Crystal, Space group, Functional, Result, experimental value
GaTe, No. 160, HSE06+D3, calculated least direct gap 1.33 eV; density 5.71 g/cm³; energy above competing phases 6 meV/atom, "GaTe (P63/mmc): smallest direct gap 1.45 eV (film, optical transmission); GaTe (monoclinic, C2/m): density 5.44 g/cm³"
CaSb2Te4, No. 166, HSE06+D3, calculated least direct gap 0.66 eV; calculated band gap with spin-orbit coupling 0.20 eV; density 6.16 g/cm³; energy above competing phases 47 meV/atom, -